With GW (G0W0 from r²SCAN), we obtain for rock-salt CdS a calculated least direct gap of 2.80 eV, a quasiparticle weight at valence top of 0.77, a quasiparticle weight at conduction bottom of 0.81, a calculated band gap with spin-orbit coupling of 1.36 eV and a calculated least direct gap with spin-orbit coupling of 2.76 eV. Experiment gives CdS (wurtzite, P63mc) a band gap of 2.5 eV (bulk). Experiment gives CdS (wurtzite, zincblende) a band gap of 2.42 eV (300 K, direct).

Calculations on TcH2Br6 (No. 15) with r²SCAN+rVV10 yield a calculated least direct gap of 1.55 eV.

Calculations on Ba2SeS (No. 160) with HSE06 hybrid DFT yield a calculated least direct gap of 3.23 eV and a calculated band gap with spin-orbit coupling of 2.94 eV.

Calculations on Bi12SiO20 (I23) with HSE06 hybrid DFT yield a calculated least direct gap of 3.92 eV and a calculated band gap with spin-orbit coupling of 3.24 eV. Experimentally, it has a band gap of 3.25 eV (300 K, photocurrent excitation).

Calculations on Mn2GeO6 (Pbcn) with HSE06 hybrid DFT yield a calculated least direct gap of 3.03 eV.

With HSE06 hybrid DFT, we obtain for Li2HfSe3 (No. 12) a calculated least direct gap of 2.11 eV, a calculated band gap with spin-orbit coupling of 1.85 eV and a calculated least direct gap with spin-orbit coupling of 2.09 eV.

Calculations on (O2)Sb(Cl2)F6 (No. 2) with HSE06 hybrid DFT yield a calculated least direct gap of 2.10 eV and a calculated band gap with spin-orbit coupling of 2.09 eV.

Calculations on RbCoAsO4 (No. 148) with HSE06 hybrid DFT yield a calculated least direct gap of 3.77 eV.

Calculations on CuRuO4 (P21/c) with HSE06 hybrid DFT yield a calculated least direct gap of 0.73 eV.

With HSE06 hybrid DFT, we obtain for Ba(NH3)(BH4)2 (No. 62) a calculated least direct gap of 7.32 eV and a calculated band gap with spin-orbit coupling of 7.27 eV.

Calculations on CuHg2GaS4 (No. 82) with r2SCAN meta-GGA yield a calculated least direct gap of 0.18 eV.

Calculations on AgCo(SO4)2 (No. 12) with HSE06 hybrid DFT yield a calculated least direct gap of 1.15 eV.

Calculations on SrAl2Br8 (No. 13) with HSE06 hybrid DFT yield a calculated least direct gap of 5.26 eV and a calculated band gap with spin-orbit coupling of 5.22 eV.

With GW (G0W0 from r²SCAN), we obtain for SrZn2F6 (No. 162) a calculated least direct gap of 9.47 eV, a quasiparticle weight at valence top of 0.81, a quasiparticle weight at conduction bottom of 0.88, a calculated band gap with spin-orbit coupling of 9.19 eV and a calculated least direct gap with spin-orbit coupling of 9.46 eV.

With HSE06 hybrid DFT, we obtain for SmYS2I2 (No. 25) (remark: 4f levels left out) a calculated least direct gap of 3.53 eV, a calculated band gap with spin-orbit coupling of 3.35 eV and a calculated least direct gap with spin-orbit coupling of 3.35 eV.

Calculations on kesterite Cu2BeSnSe4 with HSE06 hybrid DFT yield a calculated least direct gap of 1.23 eV.

Calculations on KPb2LaCl8 (No. 47) with HSE06 hybrid DFT yield a calculated least direct gap of 4.34 eV, a calculated band gap with spin-orbit coupling of 3.87 eV and a calculated least direct gap with spin-orbit coupling of 3.87 eV.

Calculations on KNiFe(PO4)2 (No. 14) with HSE06 hybrid DFT yield a calculated least direct gap of 3.67 eV.

With HSE06 hybrid DFT, we obtain for PaIBr2 (Imm2) a calculated least direct gap of 1.45 eV.

With HSE06 hybrid DFT, we obtain for B3ON2F (No. 4) a calculated least direct gap of 6.28 eV.

With HSE06 hybrid DFT, we obtain for CsNaYCl5 (No. 15) a calculated least direct gap of 6.28 eV and a calculated band gap with spin-orbit coupling of 6.22 eV.

With HSE06 hybrid DFT, we obtain for BaCuZnF7 (No. 14) a calculated least direct gap of 3.23 eV.

With HSE06 hybrid DFT, we obtain for GeSi2O6 (C2) a calculated least direct gap of 6.98 eV.

Calculations on fluorite-type SrCl2 with B3LYP yield a calculated least direct gap of 7.08 eV. Measurements on SrCl2 (Fm-3m) find a band gap of 7.5 eV (Cl K and L2).

Calculations on Bi2Se3 (No. 12) with HSE06 hybrid DFT yield a calculated least direct gap of 0.88 eV, a calculated band gap with spin-orbit coupling of 0.57 eV and a calculated least direct gap with spin-orbit coupling of 0.61 eV. Experiment gives Bi2Se3 (tetradymite, R-3m) a band gap of 0.27 eV (298 K).

With HSE06 hybrid DFT, we obtain for SrCdF4 (I41/a) a calculated least direct gap of 6.46 eV and a calculated band gap with spin-orbit coupling of 6.42 eV.

With r2SCAN meta-GGA, we obtain for Li4Ba3As4 (No. 71) a calculated least direct gap of 0.34 eV.

With HSE06 hybrid DFT, we obtain for GeAs2 (No. 113) a calculated least direct gap of 1.76 eV. Experimentally, GeAs2 (orthorhombic GeAs2 type, Pbam) has a band gap of 1.06 eV.

Calculations on Na2VSiO4(CO3) (No. 11) with HSE06 hybrid DFT yield a calculated least direct gap of 3.03 eV.

Calculations on Li2ZnSnSe4 (Pc) with HSE06 hybrid DFT yield a calculated least direct gap of 2.58 eV, a calculated band gap with spin-orbit coupling of 2.46 eV and a calculated least direct gap with spin-orbit coupling of 2.46 eV. Measurements on it find a band gap of 2.0 eV (monoclinic).

Calculations on La4AsP3 (Cmmm) with HSE06 hybrid DFT yield a calculated least direct gap of 0.07 eV and a calculated band gap with spin-orbit coupling of 0.00 eV.

With HSE06 hybrid DFT, we obtain for C18H16Cl2N2O2 (No. 2) a calculated least direct gap of 4.94 eV and a calculated band gap with spin-orbit coupling of 4.86 eV.